Benchmark for orthorhombic CoTe2 (Pnnm)

Cohesive energy: calculated: r2SCAN+rVV10 3.53 eV/atom; DFT-PBE 3.45 eV/atom; DFT (r2SCAN) 3.26 eV/atom | experiment: 3.1 eV per atom (marcasite, atomization enthalpy at 298 K, emf cell)
Debye temperature: calculated: DFT (r2SCAN) 282 K | experiment: 273.1 K (orthorhombic marcasite, single crystal, calorimetric, heat capacity); 273 K (from heat capacity below 7 K, on a single crystal)
Formation energy: calculated: r2SCAN+D4 -0.19 eV/atom; DFT (LDA) -0.203 eV/atom; DFT-PBE -0.169 eV/atom; rev-vdW-DF2 -0.201 eV/atom; r2SCAN+rVV10 -0.192 eV/atom; DFT (r2SCAN) -0.167 eV/atom; MACE-MPA-0 (machine-learned potential) -0.22 eV/atom | experiment: -19.5 kcal/mol, or -0.282 eV/atom (formation enthalpy, measured at 603-723 K, corrected to 298 K with estimated heat capacity change, emf cell)
Density: calculated: r2SCAN+rVV10 7.9 g/cm³; DFT (r2SCAN) 7.77 g/cm³; DFT-PBE 7.804 g/cm³; rev-vdW-DF2 8.022 g/cm³; r2SCAN+D4 7.88 g/cm³ | experiment: 8 g/cm³ (marcasite, from X-ray cell)
Volume: calculated: MACE-MPA-0 (machine-learned potential) 21.75 Å³/atom; DFT-PBE 22.28 Å³/atom; rev-vdW-DF2 21.67 Å³/atom; DFT (r2SCAN) 22.37 Å³/atom; r2SCAN+D4 22.05 Å³/atom; r2SCAN+rVV10 22 Å³/atom; DFT (LDA) 20.75 Å³/atom | experiment: 21.60 Å³/atom (diffraction)
Band gap: calculated: rev-vdW-DF2 0.00 eV; r2SCAN+rVV10 0.00 eV; LDA (VWN) 0.00 eV; LAK 0.00 eV; DFT (LDA) 0.00 eV; DFT (r2SCAN) 0.00 eV; DFT-PBEsol 0.00 eV; DFT-PBE 0.00 eV; r2SCAN+D4 0.00 eV; hybrid DFT (HSE06) 0.00 eV | experiment: 0 eV (a metal, no gap)
Heat capacity at 300 K: calculated: r2SCAN, quasi-harmonic to first order, at constant pressure, with the electrons' part, if any 73.8 J/(K mol CoTe2) | experiment: 75.24 J/(mol K) (heat capacity, 298.15 K, adiabatic-shield calorimetry)